PBEsol predicts that BaSr3Pt2 (R3m) has a volume of 38 Å³ per atom.

r2SCAN predicts that orthorhombic Cr2MnSi6 (No. 69) has a volume of 12 Å³ per atom.

r2SCAN gives hexagonal Sc3PtBe3Si2 (No. 189) a volume of 15 Å³ per atom.

PBEsol predicts that RbSm2CuSe4 (Cmcm) has a volume of 26 Å³ per atom. Measurements on it find a volume of 27.01 Å³/atom (diffraction).